Computed values

| Formula | Symmetry | Case | measured | Functional | Result |
|---|---|---|---|---|---|
| monoclinic InZrF5 | No. 14 | - | - | r2SCAN shifted to the HSE06 gap | photon energy at which the direct absorption coefficient reaches 1 μm⁻¹ 4.21 eV; computed onset–gap separation (E_onset − E_gap) 0.02 eV; photon energy at which the direct absorption coefficient reaches 10 μm⁻¹ 4.24 eV; α_direct at λ = 589 nm 0.00 per μm; ideal solar cell efficiency for a 0.5 μm thick absorber with direct absorption only 0.0 % |
| tetragonal Ta2Nb2Ru | No. 139 | - | - | r²SCAN | lowest q = 0 optical phonon frequency ν_opt (minus sign if imaginary) 87.62 cm⁻¹ |
| Cu2ZnGeSe4 | I-4 | on the r2SCAN structure | band gap = 1.38 eV (powder, diffuse reflectance) | r2SCANh | computed lowest direct bandgap 0.91 eV |
| GaBiSe2Te | P3m1 | +1.6% biaxial strain in the (0001) plane | - | r2SCAN+D3(BJ) | atomic volume 27 Å³/atom |
| orthorhombic Mg3Be2Se2Te3 | No. 44 | - | - | r²SCAN | θD^el 253.2 K |
| orthorhombic K2LiInAs2 | No. 64 | point defect V_Li, at the chemical potential limit most favorable to the defect | - | r2SCAN+rVV10 with HSE06 band edges | defect formation energy at mid-gap 0.43 eV |
| MgNi2Zn2 | P4/mbm | - | - | r²SCAN | atomic volume 13 Å³/atom |
| orthorhombic YbMgGe | No. 62 | - | - | r²SCAN | ρλ along the worst axis 67.0 ×10⁻¹⁶ Ω m² |
| V4CrRu3 | P4/mmm | - | - | PET-OMat-S (machine-learned potential) | lowest q = 0 optical phonon frequency ν_opt (minus sign if imaginary) 79.42 cm⁻¹ |
| monoclinic AlSBr | No. 12 | - | - | rVV10 | lowest q = 0 optical phonon frequency ν_opt (minus sign if imaginary) 43.56 cm⁻¹ |
| orthorhombic Sn3SeS3 | No. 63 | - | - | r2SCAN+rVV10 | real part of the dielectric function at 633 nm 12; Im(ε) at 633 nm 8.1 |
| tetragonal La2Zr2O5Se2 | No. 139 | calculated at 600 K | - | r²SCAN | cubic anharmonic force as a percentage of the harmonic force at classical thermal displacements 22; % of heat-carrying phonon scattering from 4ph processes 12; coherence contribution to lattice thermal conductivity in percent 11 |